Calculated properties

copper germanium sulfide [Imm2], Sb<sub>Ge</sub> defect, in the growth regime where the defect forms most readily by r2SCAN with HSE06 band edges → defect formation energy of the -1 charge state for E<sub>F</sub> at the valence band edge 1.76 eV
Ba<sub>4</sub>Ge<sub>2</sub>Te<sub>5</sub>Se<sub>3</sub> [P1] by r2SCAN+rVV10 → energy above the ground-state hull 14 meV per atom, E<sub>coh</sub> 4.08 eV/atom, density ρ 5.35 g/cc, spin-orbit-corrected formation energy per atom -1.390 eV/atom
ordered Sr<sub>0.5</sub>Ca<sub>0.5</sub>F<sub>2</sub> [R-3m], V<sub>Ca</sub> defect, in the growth regime where the defect forms most readily by r2SCAN with HSE06 band edges (remark: further charges may be stable) → formation energy with the Fermi level at midgap -1.05 eV
ScZrZn<sub>2</sub>Ga<sub>2</sub> [P-3m1] by r2SCAN → bulk modulus 105 GPa
MgNi<sub>2</sub>RuC [P4/mmm] by r2SCAN → optical dielectric constant (real part, 633 nm) -5.2, ε<sub>2</sub> at 633 nm 22
C<sub>25</sub>H<sub>30</sub>Ag<sub>2</sub>B<sub>2</sub>F<sub>8</sub>N<sub>10</sub>O<sub>2</sub> [P1] by r2SCAN+rVV10 → mean atoms-in-molecules (AIM) charge on Ag 0.69 e, mean atoms-in-molecules (AIM) charge on B 2.52 e, mean atoms-in-molecules (AIM) charge on C 0.41 e, mean atoms-in-molecules (AIM) charge on O -1.17 e, mean atoms-in-molecules (AIM) charge on N -1.12 e, mean atoms-in-molecules (AIM) charge on H 0.13 e
Ca<sub>2</sub>MgCu<sub>4</sub>Ge<sub>3</sub> [P-4m2] by r2SCAN → Fermi-level density of states 0.39 per eV per atom
Bi2WO6 [Cmc21] by r2SCAN shifted to the HSE06 gap → RI at 589 nm (along a) 2.44, refractive index along the b axis at 589 nm 2.42, n (E ∥ c, λ = 589 nm) 2.41
C15 ScAl<sub>2</sub> [Fd-3m] by revPBE → formation energy per atom -0.48 eV/atom; vs observed: formation enthalpy -141.6 kJ/mol (reaction calorimetry)
Tutton salt K<sub>2</sub>Mg(SeO<sub>4</sub>)<sub>2</sub>·6H<sub>2</sub>O by r2SCAN → mean atoms-in-molecules (AIM) charge on K 0.90 e, mean atoms-in-molecules (AIM) charge on Mg 1.78 e, mean atoms-in-molecules (AIM) charge on H 0.64 e, mean atoms-in-molecules (AIM) charge on Se 2.95 e, mean atoms-in-molecules (AIM) charge on O -1.22 e
Hf<sub>4</sub>IrAg [P4/mmm] by r2SCAN → product of resistivity and electron mean free path along the least favourable axis 45.6 ×10⁻¹⁶ Ω m²
AgZnGaTe<sub>3</sub> [Cm], evaluated at temperature T = 300 K by r2SCAN+rVV10 → cubic anharmonic force as a percentage of the harmonic force at classical thermal displacements 22, four-phonon share of heat-carrying phonon scattering in per cent 26, percentage of lattice thermal conductivity from wave-like tunnelling 2
Zr<sub>4</sub>GeC<sub>3</sub> [P6<sub>3</sub>/mmc] by r2SCAN → average volume per atom 14.8 Å³/atom
SrCuInTe<sub>3</sub> [P2<sub>1</sub>/m], evaluated at temperature T = 300 K by r2SCAN+rVV10 → cubic anharmonic force as a percentage of the harmonic force at classical thermal displacements 26, four-phonon share of heat-carrying phonon scattering in per cent 9, percentage of lattice thermal conductivity from wave-like tunnelling 18
KZn2Cl5 [P2_1/m, monoclinic] by r2SCAN+rVV10 → formation energy per atom -1.62 eV/atom
selenium [P3<sub>1</sub>21] by r2SCAN (remark: doubtful: it relaxed to a cell whose proportions differ from the given one's by over 8%) → average volume per atom 29.1 Å³/atom; vs observed: volume 27.10 Å³/atom (diffraction)
La<sub>4</sub>SnSe<sub>3</sub> [I4/mmm], +0.8% uniaxial strain parallel to [100] by PBEsol → lowest zone-centre optic mode frequency (negative when imaginary) 64.71 1/cm
La<sub>3</sub>Ga<sub>4</sub>Sn<sub>2</sub> [C2/m] by r2SCAN → formation energy per atom -0.81 eV/atom
osmium disilicide [Cmce] by r2SCAN → formation energy per atom -0.48 eV/atom; vs observed: formation enthalpy -114.7 kJ/mol, or -0.3963 eV/atom
RbYS<sub>2</sub> [R-3m], Cl<sub>S</sub> defect, in the growth regime where the defect forms most readily by r2SCAN+rVV10 with HSE06 band edges → formation energy with the Fermi level at midgap -0.40 eV
Zr<sub>5</sub>MnSb<sub>3</sub> [P-62m] by r2SCAN → Mn-site μ<sub>spin</sub> magnitude (incl. SOC) 3.38 μB
YScRu<sub>2</sub> [Fm-3m] by r2SCAN → plasma energy 6.40 eV, v<sub>F</sub>,rms 6.79 ×10⁵ m/s, product of resistivity and mean free path 8.61 ×10⁻¹⁶ Ω m²
NiPd<sub>4</sub> [I4/mmm] by r2SCAN → optical dielectric constant (real part, 633 nm) -16, ε<sub>2</sub> at 633 nm 18
RuAl2 [Fddd], +1.5% uniaxial strain along [010] by HSE06 → cell parameter a 4.682 Å, b 8.085 Å, unit-cell edge length c 8.725 Å, density ρ 6.235 g/cc, mean nearest-neighbour distance 2.556 Å, minimum distance from Al to its nearest neighbors 2.556 Å; vs observed: RuAl2 (Fddd): a = 4.715 Å (on the paper's own axes); unstrained RuAl2 (Fddd): density 6.206 g/cm³ (X-ray)
Tb<sub>7</sub>MnI<sub>12</sub> [R-3] by r2SCAN → bulk modulus 19 GPa
tetragonal Ag<sub>2</sub>GaAlTe<sub>4</sub> [I-4], Tm substitutional on Ag, site 2a at 0 0 0 by r2SCAN+rVV10 with HSE06 band edges (remark: further charges may be stable) → number of unpaired electrons outside 4f shells in charge state +2 0.00, number of unpaired electrons outside 4f shells in charge state +1 1, number of unpaired electrons outside 4f shells in charge state 0 0.00
Mg<sub>2</sub>CuGa<sub>6</sub> [C2/m] by r2SCAN → plasma energy 7.61 eV, v<sub>F</sub>,rms 11.2 ×10⁵ m/s, product of resistivity and mean free path 9.90 ×10⁻¹⁶ Ω m², ħω_p,min 6.33 eV, ω<sub>p</sub>,max 8.36 eV, best-axis ρλ 8.43 ×10⁻¹⁶ Ω m²
Tl3MgHg2F9 [P-3m1] by r2SCAN → mean atoms-in-molecules (AIM) charge on Tl 0.89 e, mean atoms-in-molecules (AIM) charge on Mg 1.79 e, mean atoms-in-molecules (AIM) charge on Hg 1.32 e, mean atoms-in-molecules (AIM) charge on F -0.79 e
super-tetragonal bismuth ferrite, +1.5% uniaxial strain parallel to [100] by HSE06 → maximum local spin moment 4.085 μB; vs observed: unstrained BiFeO3 (R3c): ordered moment 3.8 μB (for Fe, approximate)
In<sub>2</sub>SeS<sub>2</sub> [I4<sub>1</sub>md] by r2SCAN+rVV10 → density ρ 4.10 g/cc, energy above the convex hull of competing phases 70 meV per atom, E<sub>coh</sub> 3.50 eV/atom
SmYO<sub>2</sub>Br<sub>2</sub> [P4mm] by HSE06 (remark: 4f levels left out) → calculated direct band gap 5.56 eV
MgSc<sub>2</sub>HfO<sub>6</sub> [R3], holes in the valence band by r2SCAN+SOC (remark: The holes are so heavy that they may hop rather than move in bands, which the calculation assumes) → maximum PF/τ at room temperature 23 ×10¹⁰ W/(m K² s), maximum PF/τ at 600 K 25 ×10¹⁰ W/(m K² s), maximum PF/τ at 900 K 23 ×10¹⁰ W/(m K² s)